Q: What does PET-OMat-S (machine-learned potential) give for Ru2CuAl (space group Fm-3m)?
A: The lowest optical phonon at the zone centre (negative if imaginary) is 137.1 cm⁻¹.

Q: What does HSE06+D3 give for PbSnO3 (space group R-3)?
A: The theoretical least direct gap is 2.28 eV, the density is 7.13 g/cm³ and the energy above competing phases is 588 meV/atom.
Experiment gives PbSnO3 (phase not stated) a density of 8.1 g/cm³. Experiment gives PbSnO3 (Fd-3m) a band gap of 2.8 eV (powder, UV-vis diffuse reflectance).

Task: estimate the r²SCAN+rVV10 result for C40H28MnN2O6 (space group P-1).
Answer: field gradient Vzz (N) -8.11 ×10²¹ V/m², field gradient's asymmetry (N) 0.26, quadrupole coupling size (N) 4.01 MHz, highest NQR line (N) 3.27 MHz, field gradient Vzz (Mn) -5.75 ×10²¹ V/m² and field gradient's asymmetry (Mn) 0.27

Q: What does r2SCAN give for Ca2Ru2Ga (space group Immm)?
A: The absorption of a small sphere in water (400 to 700 nm) is 15 μm²/μm³ and the absorption of a small sphere in water (700 to 1350 nm) is 5.2 μm²/μm³.

Task: estimate the r²SCAN with HSE06's shift result for amorphous hafnium silicon oxide (Hf0.61Si0.39O2) (remark: a learned potential made the glass).
Answer: theoretical Tauc gap 5.913 eV and refractive index at 633 nm 1.873

Q: What does r2SCAN give for Ag4Bi2O5 (space group Pnna)?
A: The hole mass (along c) is 1.9 m_e, the hole mass (along a) is 3.7 m_e and the hole mass (along b) is 3.8 m_e.

Task: estimate the HSE06 result for Ba2CuTeO6 (space group I4/mmm).
Answer: theoretical least direct gap 3.09 eV and theoretical band gap with spin-orbit coupling 2.96 eV

Q: What does r2SCAN give for PtF4 (space group Fdd2)?
A: The highest phonon frequency is 688 cm-1, the highest longitudinal phonon frequency at gamma is 688 cm-1, the mean phonon frequency is 318 cm-1, the Debye temperature of the mean phonon frequency is 610 K, the widest phonon gap is 101 cm-1 and the zero point energy is 59.1 meV/atom.

Task: estimate the r2SCAN result for Ca6RuO8 (space group Fm-3m).
Answer: shear modulus 70.8 GPa, Young's modulus 176 GPa, Poisson ratio 0.24, density 3.72 g/cm³, hydrostatic bulk modulus 113 GPa and universal anisotropy index 0.08

Q: What does r²SCAN with HSE06's shift give for amorphous Ge42S24Te22Se12 (remark: a learned potential made the glass)?
A: The refractive index at 1550 nm is 3.352.

Task: estimate the PBEsol result for AgAlCr4Te8 (space group F-43m).
Answer: shear modulus 22 GPa and Young's modulus 59 GPa

Task: estimate the r²SCAN+rVV10 result for LiAlP2Se6 (space group C2).
Answer: formation energy -0.60 eV per atom

Q: What does r2SCAN give for Cr2NiB2 (space group Immm) (at 300 K)?
A: The frequency below which heat is carried (50%) is 137 cm-1 and the frequency below which heat is carried (90%) is 235 cm-1.

Q: What does r2SCAN give for EuAgP (space group P63/mmc)?
A: The sunlight absorbed by an opaque piece is 64 %, the daylight through a 10 nm film is 34 %, the width of hyperbolic range is 0.00 eV and the mean interband ε2 from 800 to 2500 nm is 7.8.

Task: estimate the r²SCAN+rVV10 with HSE06 band edges result for an Ag-on-Ga antisite defect in Ag2Ga2Te3Se (space group C2).
Answer: transition level above valence band (0/-1) 0.17 eV, transition level below conduction band (0/-1) 1.08 eV, transition level above valence band (-1/-2) 0.49 eV and transition level below conduction band (-1/-2) 0.77 eV

Q: What does r²SCAN+rVV10 with HSE06 band edges give for a Pt(111) coating on LaPO4(001) (monazite type)?
A: The electron barrier is 4.21 eV.